EuGe2-type CaSi2 by MACE-MPA-0 (machine-learned potential) => volume per atom 21.2 Å³ per atom; vs measured: volume = 22.25 Å³/atom (diffraction)
Cs4Ag3AuI8 in Pm by r2SCAN+rVV10 => density 5.33 g cm⁻³, E_compound − E_competing phases 39 meV per atom, cohesive energy 2.74 eV/atom
Ca3GeN in Pm-3m, #221 by r2SCAN (remark: the magnetic order is undecided) => maximum magnetic moment on an individual atom 0.30 μ_B, magnetic polarization J 0.06 T, magnitude of the spin polarization at the Fermi level 44 %, energy by which FM order is favored over the best competing order 2 meV per magnetic atom
Nb2ReAl in Fm-3m, #225 by PBEsol => density 10.27 g cm⁻³, density of states at the Fermi level 1.11 per eV per atom
rutile GeO2 by HSE06@PBE => calculated smallest direct gap 3.409 eV; vs measured: optical gap = 5.35 eV (rutile, direct-allowed transition)
Cs2NaIrF6 in Fm-3m, #225 by r2SCAN+rVV10 => formation energy per atom -2.58 eV/atom
Na3LiO2 in Pn-3m, #224 by LDA => volume per atom 12.2 Å³ per atom
W2Re in Fmmm, #69 by PBEsol => formation energy per atom 0.09 eV/atom
AlCl3 in C2/m, #12, freestanding sheet, 1L by r2SCAN+D3(BJ) => cleaving energy 0.19 J m-2
CuMn2F6 in C2/m, #12 by r2SCAN+U => magnetization M 1.00 μB/atom
thortveitite-type Cd2V2O7, -3.6% (001) biaxial strain by rSCAN => calculated smallest direct gap 2.863 eV
Si in P4_32_12, #96 by PBE => calculated direct band gap 1.33 eV; vs measured: Si (phase not stated): smallest direct gap = 3.4 eV (4.2 K, at the Γ point)
pyrite-type RuSe2, under 1.5 GPa pressure by PBEsol => Poisson's ratio (Voigt–Reuss–Hill average) 0.243, longitudinal wave speed c_L in a polycrystal 6.067 km/s, polycrystalline shear wave velocity 3.536 km/s, θ_D from elastic constants 453.0 K
Ti2Be2Ge in Cmmm, #65 by PBEsol => ω_ln 25.3 meV, λ × mean-squared phonon energy 304 meV²
Nd2Zn4Sb2As3 in R-3m, #166 by r2SCAN => formation energy per atom -0.71 eV/atom
Na2Cu4S3 in C2/m by r2SCAN => calculated direct band gap 0.13 eV